formula & space group & case & experimental value & functional & remark & result \\
\hline
β-Ga$_2$O$_3$/β-AlIn$_{0.5}$Ga$_{0.5}$O$_3$ heterojunction, pseudomorphic on β-Al$_{0.25}$Ga$_{1.75}$O$_3$(010) & - & - & - & a dielectric-dependent hybrid + SOC & this method failed a lab check: barrier for holes & VBO (β-Ga$_2$O$_3$ − β-AlIn$_{0.5}$Ga$_{0.5}$O$_3$) 0.027 eV \\
wolframite-type InVO$_4$ & - & - & InVO4 (Cmcm): volume 13.53 Å³/atom (diffraction) & DFT (PBEsol) & - & mean atomic volume 11.0 Å³/atom \\
molybdenite (MoS$_2$) & P6$_3$/mmc & W-Cl pair (W$_\text{Mo}$–Cl$_\text{S}$) & - & r2SCAN meta-GGA & - & E$_{rel}$ (lowest found at r = 3.98 Å, q = +1, zero at the nearest pair) -0.07 eV; E$_{rel}$ (lowest found at r = 4.61 Å, q = +1, zero at the nearest pair) -0.05 eV; E$_{rel}$ (lowest found at r = 5.08 Å, q = +1, zero at the nearest pair) -0.06 eV \\
amorphous In38Sn36Zn26 oxide & - & - & - & r²SCAN with HSE06's shift & a learned potential made the glass & refractive index (633 nm) 2.113 \\
hexagonal Y$_6$RuSn$_2$ & P$\bar{6}$2m & - & - & r2SCAN meta-GGA & - & Fermi-level density of states 0.47 per eV per atom \\
6H-perovskite Ba$_3$ZrIr$_2$O$_9$ & - & T = 600 K & - & r2SCAN meta-GGA & - & frequency below which phonons contribute 50% of κ$_L$ in 100 nm grains 64 cm⁻¹; frequency below which phonons contribute 90% of κ$_L$ in 100 nm grains 274 cm⁻¹ \\
MoTe2 on ZrS3 & - & - & - & r²SCAN+rVV10 with HSE06 band edges & this method failed a lab check: barrier for holes & VBO (ZrS$_3$ − MoTe$_2$) -1.502 eV \\
hexagonal WS$_2$ (0001) grown on SiC (111)B (F$\bar{4}$3m) & - & - & - & r²SCAN+rVV10 & - & work of separation W$_{sep}$ 0.63 J/m²; shortest film–substrate distance 2.30 Å; interface dipole potential step ΔV -0.43 eV \\